Calculated properties

crystal; space group; system; functional; remark; highest phonon wavenumber at q = 0 (without LO–TO splitting) [1/cm]; experiment
GaAl3SbAs3; P3m1; -; GFN1-xTB (tight binding); without LO-TO splitting; 386; -
Mg2HgO3; I4/mmm; -; PBEsol; without LO-TO splitting; 537; -
FePt2Ni; P4/mmm; -0.75% [001] uniaxial strain; HSE06; without LO-TO splitting; 248; -
TaRh2Ni; P4/mmm; -; PBEsol; without LO-TO splitting; 237; -
Bi3IrO7; Cmcm; -; r2SCAN; "has imaginary modes; without LO-TO splitting"; 677; -
Ti5TaRu6; Cmmm; -; PET-OMat-S (machine-learned potential); without LO-TO splitting; 327; -
PbSn2Se3; Immm; -; r2SCAN; without LO-TO splitting; 131; -
Y2RuPdZn; Imm2; -; PBEsol; without LO-TO splitting; 229; -
triiron aluminide; Fm-3m; +3.6% (111) biaxial strain; MEAM (force field); without LO-TO splitting; 356; -
Hf3NbN3; R3m; -; SevenNet-0 (machine-learned potential); without LO-TO splitting; 498; -
Ge4SSeTe2; R3m; -; PBEsol; without LO-TO splitting; 224; -
MgSbSe2I; C2/m; +1.6% [100] uniaxial strain; r2SCAN; without LO-TO splitting; 261; -
NiCr3S6; R-3; -; r2SCAN; without LO-TO splitting; 345; -
layered hexagonal MgMoN2; -; +2.4% (11-20) biaxial strain, out-of-plane dimension fixed; PBEsol; without LO-TO splitting; 737; -
B11 TiAu; -; -; r2SCAN; without LO-TO splitting; 287; -
Li2(BH4)(NH2); R-3; -; r2SCAN; without LO-TO splitting; 3491; -
disodium chromate; R-3; -1% (0001) biaxial strain; PBEsol; without LO-TO splitting; 959; -
3R-molybdenum(IV) sulfide; -; +2% [1-100] uniaxial strain; rVV10; without LO-TO splitting; 437; unstrained MoS2 (P63/mmc): highest zone-centre phonon 470 cm⁻¹ (300 K, infrared reflectivity)
Ti3IrO; I4/mcm; -; r2SCAN; "has imaginary modes; without LO-TO splitting"; 572; -
EuAu3(CN)6·3H2O; P63/mcm; -; PBEsol+U; without LO-TO splitting; 3541; -
GeBi2STe3; R3m; -; rVV10; without LO-TO splitting; 193; -
PtSeTe; P-3m1; -1.5% [1-100] uniaxial strain; rVV10; without LO-TO splitting; 192; -
HoCuS2; Pnma; -; r2SCAN; without LO-TO splitting; 369; -
AuBr3; P-1; -; rVV10; without LO-TO splitting; 225; -